Calculated properties

crystal, space group, case, functional, remark, result, experiment
hexagonal LaHAt2, P63/mmc, -, r2SCAN+rVV10, -, mean electron mass 1.30 electron masses, -
tetragonal TmCoIn5, P4/mmm, -, r2SCAN, -, resistivity times mean free path along worst axis 26.7 ×10⁻¹⁶ Ω m², -
hexagonal DyGaAl(10-12) slab, P63/mmc, -, r2SCAN, -, work function 3.8 eV, -
TaNb2N3, Cm, -, BEEF-vdW, -, density of states within about 0.2 eV of the Fermi level 0.081 states/eV per atom, -
BiMnS2Cl, Pnma, -, r2SCAN, -, mean spins with what they induce (Mn) 4.94 μB, -
orthorhombic SrCa2HgF8, Pmmm, -, r2SCAN shifted to the HSE06 gap, -, refractive index at long wavelengths 1.54; electronic permittivity 2.36; refractive index at 589 nm 1.55; birefringence at long wavelengths 0.005; birefringence at 589 nm 0.006; Abbe number 66, -
triclinic Ag4RuO5, P-1, -, r2SCAN, -, volume 15 Å³ per atom, -
rhombohedral CrNb3(PO4)6, R3, -, r2SCAN+U, -, rms displacement along one axis at 298 K (Cr) 0.068 Å; rms displacement along one axis at 298 K (Nb) 0.064 Å; rms displacement along one axis at 298 K (P) 0.072 Å; rms displacement along one axis at 298 K (O) 0.112 Å, -
hexagonal MnFe6P4, P-6m2, -, r2SCAN, -, bulk modulus 143 GPa, -
tetragonal Ta3NbW, I4mm, spin-orbit: if heavy, "Eliashberg theory (on r2SCAN's linear response, with PBEsol's spin-orbit correction)", -, "superconducting temperature by isotropic Eliashberg theory 5.2 K; superconducting temperature by anisotropic Eliashberg theory in r2SCAN, with any correction for spin-orbit coupling 5.5 K; electron-phonon coupling λ 0.77; logarithmic mean energy of the phonons that couple in r2SCAN, with any correction for spin-orbit coupling 14.0 meV; Sommerfeld coefficient γ in r2SCAN, with any correction for spin-orbit coupling 22.45 mJ/(mol K²); London penetration depth without defects in r2SCAN, with any correction for spin-orbit coupling 36 nm", -
hexagonal K5NaP2, P63/mmc, -, HSE06, -, calculated band gap 0.7 eV, -
rhombohedral Ba2CaC6O6N6, R-3, H at an interstitial site (H(i)), HSE06, -, transition level above valence band (+1/-1) 3.86 eV; transition level below conduction band (+1/-1) 2.17 eV, -
orthorhombic La5Si2P2, Cmce, -, r2SCAN+rVV10, -, log moment slope with log volume 8.16; hydrostatic bulk modulus 69.1 GPa, -
Na3HoCl6, P21/c, "(010) surface, ending in Cl over Cl", r2SCAN+rVV10, 4f levels left out, filled surface states above valence top 0.33 eV; tensile surface stress averaged over directions 0.1 N/m, -
tetragonal HfTiZnGa, I-4m2, -, MS1, -, calculated band gap 0.0 eV, -
monoclinic CuRhF5, C2/c, -, r2SCAN+U+rVV10, -, field gradient Vzz (Cu) -23.1 ×10²¹ V/m²; field gradient's asymmetry (Cu) 0.30; quadrupole coupling size (Cu) 123 MHz; highest NQR line (Cu) 62.3 MHz; field gradient Vzz (Rh) 3.79 ×10²¹ V/m²; field gradient's asymmetry (Rh) 0.25, -
tetragonal Y2SeO6, I-42m, -, revTPSS, doubtful, hole mass (harmonic mean over directions) 1.890 m_e, -
monoclinic Na2U2HfSe6, C2/m, -, r2SCAN+rVV10, -, mean Bader basin volume (Na) 9.5 Å³; mean Bader basin volume (U) 22.1 Å³; mean Bader basin volume (Hf) 13.8 Å³; mean Bader basin volume (Se) 36.6 Å³, -
rhombohedral InTi4Se8, R-3m, -, r2SCAN+rVV10, -, colour CIELAB (L*) 63; colour CIELAB (a*) 8; colour CIELAB (b*) 7; colour CIELAB (C*) 10, -
rhombohedral La2YCu2Al7, R-3m, -, r2SCAN, -, "electrons per atom (filled shells, Cu 3d) 9.7; band centre from the Fermi level (filled shells, Cu 3d) -3.76 eV; electrons per atom (filled shells, Al 3p) 2.3; band centre from the Fermi level (filled shells, Al 3p) -3.08 eV", -
AgHg2GaTe4, I-42m, -, PET-OMat-S (machine-learned potential), -, lowest optical phonon at the zone centre (negative if imaginary) 24.55 cm⁻¹; mean lattice thermal conductivity at 300 K 0.970 W/(m K); lattice thermal conductivity across the c axis at 300 K 1.036 W/(m K); lattice thermal conductivity along the c axis at 300 K 0.837 W/(m K); mean lattice thermal conductivity at 300 K with a single isotope of each element 0.973 W/(m K), -
La2Ir5P2, P4/mmm, -, r2SCAN, -, interband ε2 (3 eV) 14; interband ε2 (5 eV) 10, -
monoclinic Ba4PbAt4(110) slab, C2/m, thickness t = 9.6 Å, HSE06, -, calculated smallest direct gap 0.941 eV, -
monoclinic KNiTc2O8, C2/m, -, r2SCAN+U, -, site moments (Ni) 1.61 μB; site moments (Tc) -0.18 μB, -
orthorhombic YZn10Ga2, Fmmm, -, r2SCAN, -, unscreened plasma energy of free electrons 5.51 eV; least unscreened plasma energy over polarisations 4.92 eV; lowest plasmon 12.87 eV; plasmonic quality −ε1/ε2 at 633 nm 0.25; sunlight absorbed by an opaque piece 28 %; daylight through a 10 nm film 9 %, -
orthorhombic LaAg4Ga2, Cmmm, -, r2SCAN, -, resistivity times mean free path along worst axis 14.4 ×10⁻¹⁶ Ω m², -
orthorhombic Cs2Hf2Ge3Ta2O16, Cmm2, -, r2SCANh, -, energy of formation -2.7 eV per atom, -
In4Ga4As3Sb5, Cm, -, PBEsol, -, shear modulus (Hill average) 26.54 GPa; Young's modulus (Hill average) 67.86 GPa; Poisson's ratio (Hill average) 0.279; Vickers hardness (empirical estimate) 4.007 GPa, -
Sc2S2Te, Immm, "+4.5% biaxial strain in the (100) plane, other dimensions held", GW (G₀W₀@HSE06), -, calculated smallest direct gap 2.823 eV, -
spinel CuCr2Se4, -, -, r2SCAN, -, log moment slope with log volume 0.55; hydrostatic bulk modulus 80.3 GPa, "bulk modulus 82 GPa (powder, 300 K, diamond-cell X-ray diffraction in helium)"
CaMnP2O7, P-1, "(100) surface, ending in O over O", r2SCAN+U, -, surface energy 0.6 J/m², -
2H-InAs, -, -, r2SCAN+rVV10, -, mean electron mass 0.02 electron masses, "InAs (cubic, F-43m): electron mass 0.023 m_e"